InBiTe2 (space group R3m, No. 160); r2SCAN+rVV10; Cv (T = 50 K) 70.4 J/(mol K); Cv (T = 100 K) 90.8 J/(mol K); Cv (T = 200 K) 97.2 J/(mol K); Cv (T = 298 K) 98.8 J/(mol K); Cv (T = 600 K) 99.6 J/(mol K); Cv (T = 1000 K) 99.6 J/(mol K)
GaIrMg3 (space group Pmmn, No. 59); DFT-r2SCAN; energy above the convex hull 85 meV atom⁻¹; crystal binding energy relative to isolated atoms 3.34 eV/atom; N(EF) 0.45 per eV per atom; γ_bare 5.25 mJ/(mol K²); density 6.02 g/cm^3; formation energy with SOC -0.315 eV/atom
AgSr6Ba3 (space group P21/m, No. 11); DFT-r2SCAN; energy above the convex hull 69 meV atom⁻¹; crystal binding energy relative to isolated atoms 1.97 eV/atom; N(EF) 0.79 per eV per atom; γ_bare 18.7 mJ/(mol K²); density 3.20 g/cm^3
AlTa2Ti (space group P4/mmm, No. 123); DFT-r2SCAN; energy above the convex hull 72 meV atom⁻¹; crystal binding energy relative to isolated atoms 6.24 eV/atom; N(EF) 1.01 per eV per atom; γ_bare 9.52 mJ/(mol K²); density 10.61 g/cm^3; formation energy with SOC -0.189 eV/atom
2H-AuAlO2 (space group P63/mmc); DFT-r2SCAN; Cv (T = 50 K) 13.2 J/(mol K); Cv (T = 100 K) 28.4 J/(mol K); Cv (T = 200 K) 56.0 J/(mol K); Cv (T = 298 K) 73.6 J/(mol K); Cv (T = 600 K) 91.6 J/(mol K); Cv (T = 1000 K) 96.8 J/(mol K)
Ti2Ge3 (space group Cmce, No. 64); PBEsol+DMFT at 600 K with a fixed double counting; magnetic-ion share of the DMFT DOS at the gap edge where that share is smaller (0 if gapless or if a wide band sets the gap) 0.00 %; electronic heat capacity coefficient by DMFT 7.05 mJ/(mol K²)
beta-Ga2Se3 (space group Cc, No. 9); DFT-r2SCAN; equilibrium volume at 300 K 25.51 A^3/atom; ρ(300 K) 4.90 g/cm^3; bulk modulus K0 in the static approximation 35 GPa; bulk modulus B at 0 K 34 GPa; bulk modulus B at 300 K 33 GPa; heat capacity at constant pressure (T = 300 K) 118.5 J/(mol K); vs measured: volume 24.56 Å³/atom (diffraction), bulk modulus 51 GPa (powder, high-pressure X-ray diffraction); Ga2Se3 (cubic zinc blende with disordered cation vacancies, F-43m): heat capacity 120.6 J/(mol K) (powder, 298 K, Tian-Calvet and relaxation calorimetry)
ZnSc3O (space group Pm-3m, No. 221); PBEsol, harmonic, at constant volume; vibrational heat capacity at 298 K from PBEsol harmonic phonon calculations 109.0 J/(mol K)
Ag2PdMg5 (space group Pbam, No. 55); DFT-r2SCAN; energy above the convex hull 26 meV atom⁻¹; crystal binding energy relative to isolated atoms 2.59 eV/atom; N(EF) 0.32 per eV per atom; γ_bare 5.92 mJ/(mol K²); density 5.02 g/cm^3
Sr2RuRhSi2 (space group P-4m2); DFT-r2SCAN; energy above the convex hull 0.0 meV atom⁻¹; crystal binding energy relative to isolated atoms 4.87 eV/atom; N(EF) 0.41 per eV per atom; γ_bare 5.76 mJ/(mol K²); density 4.85 g/cm^3
NiMnSi (space group P21/m, No. 11); DFT-r2SCAN; energy above the convex hull 0.0 meV atom⁻¹; crystal binding energy relative to isolated atoms 4.71 eV/atom; N(EF) 0.25 per eV per atom; γ_bare 1.80 mJ/(mol K²); density 6.51 g/cm^3
Mg3SbP (space group P63cm); PET-MAD, harmonic, at constant volume, on a structure that the potential relaxed and DFT didn't; MLIP harmonic CV(298 K) 114.0 J/(mol K)
Ta6Nb5Sb (space group Immm); DFT-r2SCAN; energy above the convex hull 103 meV atom⁻¹; crystal binding energy relative to isolated atoms 6.90 eV/atom; N(EF) 1.09 per eV per atom; γ_bare 31.0 mJ/(mol K²); density 12.68 g/cm^3; formation energy with SOC -0.032 eV/atom
amorphous W68Al14B12Zr6; DFT-r2SCAN (remark: a learned potential made the glass); N(EF) 0.53 per eV per atom; bare electronic specific heat coefficient 1.4 ×10⁻⁴ k_B/K per atom
FeY4Ge8 (space group Pmm2, No. 25); DFT-r2SCAN; energy above the convex hull 38 meV atom⁻¹; crystal binding energy relative to isolated atoms 4.62 eV/atom; N(EF) 0.38 per eV per atom; γ_bare 11.7 mJ/(mol K²); density 6.18 g/cm^3
ordered Hf0.25Zr0.75P (space group P3m1, No. 156); DFT-r2SCAN; energy above the convex hull 1 meV atom⁻¹; crystal binding energy relative to isolated atoms 6.15 eV/atom; N(EF) 0.30 per eV per atom; γ_bare 1.40 mJ/(mol K²); density 6.45 g/cm^3; formation energy with SOC -1.528 eV/atom
In4Fe2LuY (space group Amm2, No. 38); PBEsol+DMFT; Sommerfeld coefficient γ 115.04 mJ/(mol K²)
Zn16O15Se (space group Cm, No. 8); r2SCAN, harmonic, at constant volume; harmonic vibrational heat capacity at 298 K calculated with r2SCAN 650 J/(mol K)
ReTaSi (space group Ima2, No. 46); r2SCAN+DMFT at 600 K with a fixed double counting, paramagnetic; paramagnetic DMFT band gap 0.0 eV; DMFT mass enhancement 1/Z 1.07; Sommerfeld coefficient γ per formula unit from DMFT 1.6 mJ/(mol K²); equal-time local moment from DMFT 1.661 μ_B; local magnetic moment at long times in dynamical mean-field theory 0.06 μ_B; vs measured: band gap 0 eV (a metal, no gap), Sommerfeld coefficient 5.37 mJ/(mol K²) (below 15 K, from the heat capacity, on a polycrystal)
Ag2Mg2CdTe4 (space group P-3m1), temperature: 300; self-consistent phonons (a learned potential corrected by r2SCAN+rVV10, on DFT's structure as the potential relaxed it when warm); F_vib(300 K, SCPH, r2SCAN-corrected MLIP) -60.6 meV atom⁻¹; SCPH phonon entropy Sph(300 K) from an ML potential with an r²SCAN correction 403.2 J/(mol K); temperature above which the structure is dynamically stable by SCPH with a machine-learning potential corrected to r2SCAN 0.0 K; lattice anharmonicity σ at 300 K (SCPH with an r²SCAN-corrected force field, zero-point effects omitted) 0.38
Pd2ScLi (space group P4/mmm, No. 123); DFT-PBEsol; average linear thermal expansion coefficient at 300 K 13.83 ×10⁻⁶ K⁻¹; overall Grueneisen parameter (T = 300 K) 1.798; heat capacity at constant pressure (300 K) 93.32 J/(mol K); entropy at 298.15 K 124.80 J/(mol K)
Cr2Sr3C8 (space group R-3m, No. 166); PBEsol+DMFT; Sommerfeld coefficient γ 34.18 mJ/(mol K²)
GaSrSbO5 (space group C2/c, No. 15); DFT-r2SCAN; Cv (T = 50 K) 24.0 J/(mol K); Cv (T = 100 K) 63.2 J/(mol K); Cv (T = 200 K) 120.0 J/(mol K); Cv (T = 298 K) 151.2 J/(mol K); Cv (T = 600 K) 184.0 J/(mol K); Cv (T = 1000 K) 193.6 J/(mol K)
KSrRu2O8 (space group C2/m); DFT-r2SCAN; energy above the convex hull 68 meV atom⁻¹; crystal binding energy relative to isolated atoms 4.62 eV/atom; N(EF) 0.37 per eV per atom; γ_bare 10.6 mJ/(mol K²); density 3.73 g/cm^3
Y6RuSe5 (space group C2/m); DFT-r2SCAN; energy above the convex hull 0.0 meV atom⁻¹; crystal binding energy relative to isolated atoms 5.41 eV/atom; N(EF) 0.45 per eV per atom; γ_bare 12.7 mJ/(mol K²); density 5.75 g/cm^3
Ta2Sr3O7 (space group I4/mmm, No. 139); DFT-r2SCAN; energy above the convex hull 78 meV atom⁻¹; crystal binding energy relative to isolated atoms 6.53 eV/atom; N(EF) 0.20 per eV per atom; γ_bare 5.8 mJ/(mol K²); density 7.31 g/cm^3; formation energy with SOC -3.095 eV/atom
orthorhombic Nb2Bi2SrO9; DFT-r2SCAN; phonon entropy at 50 K 34 J/(mol K); phonon entropy at 100 K 99 J/(mol K); phonon entropy at 200 K 227 J/(mol K); phonon entropy at 298 K 329 J/(mol K); phonon entropy at 600 K 545 J/(mol K); phonon entropy at 1000 K 715 J/(mol K); vs measured: standard entropy 327.2 J/(mol K) (298.15 K, low-temperature heat capacity)
cubic antiperovskite Ni3MgC; r2SCAN, quasi-harmonic to first order, at constant pressure, with the electrons' part, if any; r2SCAN-calculated heat capacity Cp at 300 K 109.5 J/(mol K)
V4CaO8 (space group Cm, No. 8); DFT-r2SCAN; energy above the convex hull 83 meV atom⁻¹; crystal binding energy relative to isolated atoms 6.08 eV/atom; N(EF) 0.09 per eV per atom; γ_bare 2.7 mJ/(mol K²); density 4.46 g/cm^3
SrFeHf2N4 (space group Cmcm); DFT-r2SCAN; energy above the convex hull 19 meV atom⁻¹; crystal binding energy relative to isolated atoms 6.18 eV/atom; N(EF) 0.23 per eV per atom; γ_bare 4.24 mJ/(mol K²); density 9.03 g/cm^3; formation energy with SOC -1.388 eV/atom
In6Pd5Rh (space group Cmmm, No. 65); DFT-r2SCAN; energy above the convex hull 15 meV atom⁻¹; crystal binding energy relative to isolated atoms 3.91 eV/atom; N(EF) 0.36 per eV per atom; γ_bare 10.1 mJ/(mol K²); density 10.61 g/cm^3
Cu2ScY (space group P4/mmm, No. 123); DFT-r2SCAN; energy above the convex hull 18 meV atom⁻¹; crystal binding energy relative to isolated atoms 4.22 eV/atom; N(EF) 0.60 per eV per atom; γ_bare 5.60 mJ/(mol K²); density 5.77 g/cm^3